DFT results

AM05 gives NaHClBr (Cm) ((100) in-plane biaxial strain of +1.5%, no out-of-plane cell relaxation) a calculated VBM–CBM gap of 4.61 eV. DFT-r2SCAN gives NbV₅Mo₂ (I4/mmm) a crystallographic density D_x of 7.74 g/cm3. PBEsol+SOC gives TmMg3 (Pm-3m) (on the lattice of TmIn3) a N(E) within ~0.2 eV of E_F of 2.758 states/eV per atom, a largest atomic spin magnetic moment of 1.127 μB and a max. abs. orbital moment on a single atom of 2.116 μB. DFT-HSE06 gives Cd₃ZnTe₄ (I4̄2m) a calculated VBM–CBM gap of 1.71 eV. DFT-r2SCAN predicts that TiVN₂ (P4/mmm) has a bulk modulus K of 283 GPa. DFT-r2SCAN gives Y₂PdCu₃ (Pmm2) an Y-4d N(E_F) per eV per Y atom of 0.96, a Pd-4d N(E_F) per eV per Pd atom of 0.14 and a Cu-3d N(E_F) per eV per Cu atom of 0.082. DFT-r2SCAN predicts that Sr2ZnGa4Ge3 (P-4m2) has a number of electrons in occupied 3d states per Zn atom of 10, an occupied Zn 3d band centre relative to E_F of -7.59 eV, a number of electrons in occupied 4s states per Ga atom of 1.3, an occupied Ga 4s band centre relative to E_F of -6.52 eV, a number of electrons in occupied 4p states per Ga atom of 2.3 and an occupied Ga 4p band centre relative to E_F of -3.77 eV. r2SCAN with HSE06 band edges predicts that the Dy self-interstitial (Dyᵢ) in rhombohedral DyOF has a 0–0 transition energy for hole capture starting from charge state +2 of 4.18 eV, a relaxation energy for hole capture in charge state +2 of 0.85 eV, a mean phonon energy ħω for hole capture at q = +2 of 59 meV, a lower bound on the Huang–Rhys factor S for hole capture in charge state +2 of 14.4, a classical barrier height E_b for nonradiative h⁺ capture at q = +2 of 3.28 eV and an emission maximum assuming radiative hole capture by a center of charge +2 of 3.33 eV. DFT-PBEsol predicts that La3Ga2 (I4/mmm) (-3% biaxial strain in the (001) plane) has a N(E) within ~0.2 eV of E_F of 1.019 states/eV per atom, a strain energy of 4.897 meV/atom and an average in-plane stress (tensile positive) of -0.950 GPa. DFT-r2SCAN predicts that Ba₂Zn₄Sn₃Bi (P4̄m2) has a shear modulus of 26.3 GPa, an E-modulus of 67.0 GPa, a transverse contraction ratio of 0.27, a crystallographic density D_x of 6.93 g/cm3, a bulk modulus −V(∂P/∂V) of 49.2 GPa and a universal anisotropy of 0.34. In the lab, InGa4N5 (alloy, P63mc) shows a thermal conductivity of 4.7 W/(m K) (film, doped, 125 nm, along c, 295 K, time-domain thermoreflectance). DFT-PBEsol predicts that InGa₄N₅ (I4̄) (remark: doubtful) has a ⟨ε_∞⟩ of 6.626, an orientation-averaged phonon thermal conductivity at 300 K of 78.90 W/(m K), a κ_lat ⊥ c at 300 K of 79.39 W/(m K), a κ_L,c(300 K) of 77.94 W/(m K), an isotropic average of the lattice thermal conductivity tensor at 300 K in the absence of isotopic disorder of 87.87 W/(m K) and a mean long-wavelength refractive index of 2.574. DFT-PBEsol predicts that AgHg₂GaS₄ (I4̄2m) has a minimum optical phonon frequency ω_min at the Γ point (imaginary modes negative) of 28.00 cm^-1. DFT-HSE06 gives antisite Sb on the Ga sublattice (Sb_Ga) in InGa₂Sb₃ (Cc) (Wyckoff position 4a (0.0, 0.42, -0.0)) (remark: further charges may be stable) a (2+/+) level relative to the valence band maximum of 0.49 eV and a (2+/+) level's depth below the conduction band minimum of 0.15 eV. DFT-HSE06 gives RhSnTe (P2₁/c) (at 1 GPa) a longest Rh–X distance (X = first-shell neighbor) of 2.680 angstrom and a ΔV/V_0 of -0.905 %. vdW-DF-cx gives Cu₅NiSn₂ (I4/mmm) a N(E) within ~0.4 eV of E_F of 0.383 states/eV per atom. r2SCAN+rVV10 predicts that LiTlCdBr₄ (P2₁/m) has a Li-site V_zz of -0.017 ×10²¹ V/m², an EFG asymmetry (Li) of 0.81, a Li quadrupolar coupling constant C_Q (absolute value) of 0.016 MHz, a highest Li NQR frequency of 0.009 MHz, a Tl-site V_zz of -6.02 ×10²¹ V/m² and an EFG asymmetry (Tl) of 0.08. DFT-r2SCAN predicts that half-Heusler ZrPdSn has a stiffness matrix element C11 of 199 GPa, a stiffness matrix element C12 of 94.5 GPa and a stiffness matrix element C44 of 69.2 GPa. DFT-r2SCAN predicts that Sc₃AuAl₃Ge₂ (P6̄2m) has a spectral reflectance R(λ) at 450 nm of 53 %, a spectral reflectance R(λ) at 550 nm of 52 %, a spectral reflectance R(λ) at 633 nm of 49 % and a spectral reflectance R(λ) at 650 nm of 49 %. DFT-r2SCAN gives Na2Sr6Rh (Fm-3m) a magnetisation μ_0M of 0.010 T and a P(E_F) of 11 %. r2SCAN + spin-orbit coupling gives Bi₆GeSe₁₀ (R3̄m) (remark: The undoped crystal's own electrons and holes change the coefficient by 10 μV/K or more up to 10¹⁸ per cm³ at 300 K, up to 10¹⁹ at 600 K and up to 10²⁰ at 900 K, and the second set's often at heavier doping and lower temperature too. Those values, of which some even have their sign reversed, hang on the gap, and on giving electrons and holes the same relaxation time. r2SCAN usually makes a gap too narrow. HSE06 gives these bands a gap of 0.18 eV) a 300 K thermoelectric power (TEP) without doping of -71 uV/K. DFT-r2SCAN gives Pd₂Cu₄Au₅ (P1̄) a formation energy of -0.07 eV atom⁻¹. r2SCAN+rVV10 predicts that Cu₂CdSnTe₃S (Cm) has a formation energy of -0.29 eV atom⁻¹. DFT-r2SCAN gives La₂MgCo (P4/mmm) an ε″ (interband, 3 eV) of 10 and an ε″ (interband, 5 eV) of 5.0. r2SCAN+rVV10 gives a cubic AlP(110)/tetragonal CuAlS₂(110) heterostructure, coincidence cell 2 (remark: not checked against measurements) a valence band step from the substrate to the film of -0.18 eV and a conduction band step from the substrate to the film of -0.54 eV.